Computed values

C12H11Cl3CoN6 (P-1), under 1 GPa
functional: r2SCAN+D3(BJ)
density: 1.859 g/cm^3
mean nearest-neighbour (NN) spacing: 1.247 Å
change in cell volume: -6.078 %

K2PbThS4 (P2/m)
functional: r2SCAN+rVV10
energy above the hull (EAH): 4 meV atom⁻¹
cohesive energy Ec: 4.60 eV per atom
density: 4.77 g/cm^3
spin-orbit-corrected formation energy per atom: -1.620 eV per atom

trigonal Nd2O2S(01-11)/tetragonal SnO(001) interface
functional: r2SCAN+rVV10
interface separation energy: 0.444 J m⁻²
shortest nearest-neighbour distance across the interface: 3.25 Å
interface dipole potential step ΔV: 0.136 eV

Fe2Cr(PO4)3 (R-3c)
functional: r2SCAN+U
remark: without LO-TO splitting
top zone-centre optical mode: 1211 1/cm

CsRb2PuBr6 (P2_1/c)
functional: r2SCAN+U
Js: 0.14 T

Pd4Cu3Al2(116) slab (I4/mmm)
functional: GGA-PBEsol
specific surface energy: 1.81 J m⁻²

Cu2ZnB2O6 (P2_1/c)
functional: r²SCAN
elastic stiffness constant C46: 32.0 GPa

Y5Co2Te (I4/mcm)
functional: r²SCAN
principal component of the electric field gradient at the cobalt site: -2.27 ×10²¹ V/m²
Co-site field-gradient asymmetry parameter: 0.07
abs(CQ) for Co: 23.0 MHz
frequency of the uppermost Co NQR line: 4.93 MHz
principal component of the electric field gradient at the tellurium site: 2.02 ×10²¹ V/m²
Te-site field-gradient asymmetry parameter: 0.55

tetragonal barium tungstate, nitrogen atom occupying an oxygen lattice site
functional: r2SCAN with HSE06 band edges
triple donor level (2+/3+) above Ev: 0.84 eV
triple donor level (2+/3+) below Ec: 5.47 eV
acceptor level (1−/0) above Ev: 2.70 eV
acceptor level (1−/0) below Ec: 3.62 eV

Li6Hf2ZrN6 (P-31m)
functional: r²SCAN
atomic volume: 10.0 Å3/atom

CaH2 (calcium hydride) (Fm-3m)
functional: PET-OMAD-S (machine-learned potential)
incompressibility: 46 GPa

diamond cubic silicon, substitutional indium complexed with substitutional indium
functional: HSE
total spin moment for q = 0: 0 Bohr magnetons
total spin moment for q = -1: 1 Bohr magnetons

GdMo5O8 (P21/c)
functional: r2SCAN+U
density: 7.15 g/cm^3
decomposition energy (negative if stable): 200 meV atom⁻¹

BeZnGe2As4 (I-4), electrons
functional: r2SCAN with spin–orbit coupling
remark: The undoped crystal's own electrons and holes change the coefficient by 10 μV/K or more up to 10¹⁸ per cm³ at 900 K, and the second set's often at heavier doping and lower temperature too. Those values hang on the gap, and on giving electrons and holes the same relaxation time. r2SCAN usually makes a gap too narrow. HSE06 gives these bands a gap of 1.20 eV
S at carrier concentration 1e+18 cm⁻³ and T = 600 K: -502 μV K⁻¹
S at carrier concentration 1e+19 cm⁻³ and T = 600 K: -312 μV K⁻¹
S at carrier concentration 1e+20 cm⁻³ and T = 600 K: -169 μV K⁻¹
S at carrier concentration 1e+21 cm⁻³ and T = 600 K: -95 μV K⁻¹

InAlSb (11.1% In) (F-43m), statistically disordered mixed crystal
functional: r2SCAN+rVV10
average first-neighbour In–Sb interatomic distance: 2.80 Å
average first-neighbour Al–Sb interatomic distance: 2.67 Å

breyite (calcium metasilicate), lanthanum atom occupying a calcium lattice site, 2i, frac. coords. 0.41 0.77 0.35, growth conditions minimizing the defect's E_form
functional: r2SCAN with HSE06 band edges
remark: further charges may be stable
midgap formation energy: -0.69 eV

hafnon (hafnium silicate), silicon vacancy complexed with a phosphorus atom occupying a silicon lattice site
functional: PBE0
remark: P_Si–v_Si(-5) has rearranged away from the named sites; P_Si–v_Si(-5) may not be converged; P_Si–v_Si can rearrange into a lower defect; v_Si(-4) may not be converged; v_Si can rearrange into a lower defect
E_bind for P_Si (q = -1) + V_Si (q = -4) → (P_Si-V_Si) (q = -5) (energy cost of separating the pair): -0.68 eV

Au2RuO3 (P2_1/c)
functional: r²SCAN
atomic volume: 13.3 Å3/atom

C12H16N2O4Se (C2)
functional: HSE
computed E_gap: 5.16 eV

HfNi4Al (F-43m)
functional: r²SCAN
formation energy per atom: -0.48 eV per atom

Ca3H5Cl (Cmcm)
functional: r²SCAN
me* along a: 0.91 mₑ
effective mass of electrons along the crystallographic b axis: 1.2 mₑ
electron m* (∥ c): 1.2 mₑ

C2H3N3O4SZn (P-1)
functional: r2SCAN+rVV10
atomic volume: 10.4 Å3/atom
expt.: volume 10.77 Å³/atom (291 K, diffraction)

Sc4GeTe3 (Cmmm), (010) surface, ending in Sc over 2 Te
functional: r²SCAN
work function φ: 3.26 eV

ScRe2C2 (P-3m1), (01-11) surface
functional: r²SCAN
work function φ: 3.70 eV

CsPdUS3 (Cmcm)
functional: r2SCAN+rVV10 shifted to the HSE06 gap
long-wavelength refractive index: 2.96
ε_inf: 8.76
refractive index at 589 nm: 2.61
birefringence in the long-wavelength limit: 0.959
refractive-index anisotropy at 589 nm: 0.701
optical absorption edge at 1 μm⁻¹ (direct transitions only): 1.24 eV

C10H12I4N2Pb (P2_1/c)
functional: r2SCAN+rVV10
modulus of rigidity: 5.5 GPa
E-modulus: 14.7 GPa
Poisson ratio: 0.34
density: 3.37 g/cm^3
K: 15.3 GPa
universal anisotropy index (5G_V/GR + KV/KR − 6): 0.57

ZnAuF5 (P-1)
functional: r²SCAN
elastic stiffness constant C45: -19.2 GPa
elastic stiffness constant C46: -0.9 GPa
elastic stiffness constant C56: 4.7 GPa

K3CeBi2Se6 (C2/m)
functional: HSE
computed Eg^dir: 2.73 eV

Ti2Cr2C3 (C2/m)
functional: revTPSS
remark: doubtful: it includes the strain energy of another functional's geometry
formation energy per atom: -0.60 eV per atom

TaSbSe4 (C2/m)
functional: r2SCAN+rVV10
electronic DOS at the Fermi energy: 0.18 per eV per atom

In3Ga2P4Sb (R3m)
functional: r²SCAN
frequency of the lowest Γ-point optical mode (negative values denote imaginary frequencies): 29.91 1/cm

Gd2CN2O2 (P-3m1), at the lattice parameters of Nd2CN2O2
functional: HSE
maximum atom-resolved spin moment: 6.848 Bohr magnetons